Calculated properties

| crystal | symmetry | system | method | result | experiment |
|---|---|---|---|---|---|
| arsenic sulfoiodide | P3m1 | - | GW (G0W0@r2SCAN) | calculated smallest direct gap 2.129 eV | - |
| NiO2 | P63mc | -1.5% biaxial strain in the (0001) plane | HSE06+D3 | calculated smallest direct gap 2.999 eV; energy relative to the unstrained cell 6.946 meV/atom; mean in-plane stress, positive in tension -7.454 GPa | - |
| Mo2Se3Te | C2/m | sheet, 1 layer | HISS+SOC | calculated smallest direct gap 1.742 eV; hole mass (harmonic mean over directions) 0.480 m_e | Mo2Se3Te (alloy, P63/mmc): optical gap = 1.42 eV (1 layer, photoluminescence peak) |
| potassium orthovanadate | Imm2 | - | HISS | calculated smallest direct gap 5.350 eV; hole mass (harmonic mean over directions) 2.901 m_e | - |
| AlB2N3 | P6_3/mcm | atomically thin sheet, 1L | r2SCAN+rVV10 | calculated smallest direct gap 4.309 eV | - |
| LiGa3As2Se2 | P-4m2 | - | r2SCAN | calculated smallest direct gap 1.225 eV | - |
| Al6Si5 | R-3c | - | HSE12 | calculated smallest direct gap 1.491 eV | - |
| GaAl4AsSb4 | Imm2 | - | HSEsol | calculated smallest direct gap 1.234 eV; hole mass (harmonic mean over directions) 0.194 m_e | - |
| MgZrO3 | R-3 | - | HSE12s | calculated smallest direct gap 6.642 eV | - |
| Sn3S2Se4 | P-3m1 | - | TM | calculated smallest direct gap 1.113 eV | - |
| Sc2CF2 | R-3m | - | r2SCANh | calculated smallest direct gap 2.323 eV | - |
| mercurous bromide | I4/mmm | lattice parameters set to HgCl values | PBEsol+D3(BJ) | calculated smallest direct gap 2.246 eV | - |
| LiBrF6 | R-3m | - | HSE06 | calculated smallest direct gap 4.947 eV | - |
| Sr3GeO5 | P-43m | under 5 GPa | TPSSh | calculated smallest direct gap 3.595 eV | - |
| lutetium sulfide | Pnma | +2% strain along [001], no Poisson relaxation | HSE06 | calculated smallest direct gap 1.627 eV | - |
| Li2CdZnP2 | R3m | - | r2SCAN | calculated smallest direct gap 1.456 eV | - |